Laboratory data

## Pr (α, 4H, P63/mmc, 4 atoms per cell, 298 K)
Experimental results
unit-cell volume: 138.3 Å³, or 34.57 Å³ per atom

## Bi2O3 (Pn-3m, 10 atoms per cell, diffraction)
Experimental results
unit-cell volume: 168.7 Å³, or 16.87 Å³ per atom

## CoTa2O6 (P42/mnm, Z = 2, 300 K, powder X-ray diffraction)
Experimental results
unit-cell volume: 205.5 Å³, or 11.42 Å³ per atom

## InP (B3, F-43m, 8 atoms per cell)
Experimental results
unit-cell volume: 199.9 Å³, or 24.99 Å³ per atom

## K2Na2Sm4Ta2O13 (C2/c, Z = 4, 294 K, diffraction)
Experimental results
unit-cell volume: 1382 Å³, or 15.02 Å³ per atom

## MgFeBO4 (orthorhombic warwickite, Pnma, Z = 4, single crystal, 296 K, X-ray diffraction)
Experimental results
unit-cell volume: 272.3 Å³, or 9.73 Å³ per atom

## SrCoO3 (cubic perovskite, Pm-3m, 5 atoms per cell, single crystal, high-pressure synthesis)
Experimental results
unit-cell volume: 56.13 Å³, or 11.23 Å³ per atom

## Lu4Zn5Ge6 (Cmc21, 60 atoms per cell, diffraction)
Experimental results
unit-cell volume: 1155 Å³, or 19.25 Å³ per atom

## Ti5Ge3 (D8_8, P63/mcm, Z = 2)
Experimental results
unit-cell volume: 259 Å³, or 16.19 Å³ per atom

## C5H12PN2F5 (Cc, Z = 4, 173 K, diffraction)
Experimental results
unit-cell volume: 903.5 Å³, or 9.04 Å³ per atom

## In2Se3 (α (rhombohedral, R), R-3m, hexagonal axes, 15 atoms per cell)
Experimental results
unit-cell volume: 403.5 Å³, or 26.90 Å³ per atom

## LiH4CN3 (P21/c, Z = 4, 100 K, diffraction)
Experimental results
unit-cell volume: 289.4 Å³, or 8.04 Å³ per atom

## YNiAl (ZrNiAl type, P-62m, Z = 3)
Experimental results
unit-cell volume: 164.8 Å³, or 18.31 Å³ per atom

## CaNi3 (rhombohedral, R-3m, hexagonal axes, 36 atoms per cell, may contain small amounts of adjacent phases, X-ray diffraction)
Experimental results
unit-cell volume: 531.8 Å³, or 14.77 Å³ per atom

## HfPd2In (Fm-3m, 16 atoms per cell, polycrystal, powder XRD)
Experimental results
unit-cell volume: 278.4 Å³, or 17.40 Å³ per atom

## ZrPRu (Pnma, 12 atoms per cell)
Experimental results
unit-cell volume: 181.2 Å³, or 15.10 Å³ per atom

## KV3P4O17 (P212121, 100 atoms per cell, diffraction)
Experimental results
unit-cell volume: 1281 Å³, or 12.81 Å³ per atom

## Zr4Os2N (Fd-3m, 112 atoms per cell, powder, X-ray diffraction)
Experimental results
unit-cell volume: 1893 Å³, or 16.90 Å³ per atom

## CsCu3O2 (P-3m1, 6 atoms per cell, diffraction)
Experimental results
unit-cell volume: 129.9 Å³, or 21.65 Å³ per atom

## BaIn2Ir (Cmcm, Z = 4, diffraction)
Experimental results
unit-cell volume: 411.4 Å³, or 25.71 Å³ per atom

## K3Na(SO4)2 (glaserite, P-3m1, 14 atoms per cell)
Experimental results
unit-cell volume: 201.5 Å³, or 14.40 Å³ per atom

## YCo4B4 (P42/nmc, 18 atoms per cell, 298 K)
Experimental results
unit-cell volume: 177.3 Å³, or 9.85 Å³ per atom

## Er2Cu2O5 (Pna21, Z = 4, diffraction)
Experimental results
unit-cell volume: 466.2 Å³, or 12.95 Å³ per atom

## MgHg (CsCl type, Pm-3m, 2 atoms per cell)
Experimental results
unit-cell volume: 40.96 Å³, or 20.48 Å³ per atom